Calculated properties

Task: estimate the HSE06 result for Cd$_{2}$Cs$_{4}$Se$_{3}$Te (Cm, monoclinic).
Answer: computed direct band gap 2.93 eV

Task: estimate the r2SCAN+U+rVV10 result for Li5V2Mo3O10 (P1).
Answer: computed direct band gap 1.09 eV

Task: estimate the HSE06 result for LiMo3Se3 (C2/m).
Answer: computed direct band gap 0.37 eV

Task: estimate the HSE06 result for Cu$_{2}$O$_{4}$W (Imm2, orthorhombic).
Answer: computed direct band gap 1.58 eV, density 7.00 g/cm^3 and energy above the lowest-energy combination of other phases 142 meV atom⁻¹
Experimentally, Cu2O4W (P1) has a band gap of 1.97 eV (powder, diffuse reflectance).

Q: What does r2SCAN+U give for F$_{6}$FeMg (Cmmm, orthorhombic)?
A: The computed direct band gap is 0.27 eV.

Q: What does HSE06 give for BeWN2 (R3m)?
A: The computed direct band gap is 2.04 eV.

Task: estimate the HSE06 result for Br$_{2}$NbTe$_{2}$ (C2/m, monoclinic).
Answer: computed direct band gap 0.88 eV and computed band gap with SOC 0.75 eV

Q: What does HSE06 give for Hf$_{5}$La$_{2}$O$_{13}$ (P1, triclinic)?
A: The computed direct band gap is 5.59 eV.

Q: What does HSE06 give for Cu$_{2}$Na$_{3}$Se$_{4}$Y (Pmma, orthorhombic)?
A: The computed direct band gap is 1.65 eV and the density is 4.65 g/cm^3.

Task: estimate the r2SCAN result for BaBrClO$_{4}$ (Cm, monoclinic) (spin polarization neglected).
Answer: computed direct band gap 2.67 eV